Measurements on KInSe2 (C2/c) find a band gap of 2.71 eV (film, UV/visible spectroscopy).
Task: estimate the evGW0 from r²SCAN result for KInSe2 (potassium indium selenide) in I-42d, No. 122.
Answer: lowest direct quasiparticle bandgap at the evGW₀ level 2.94 eV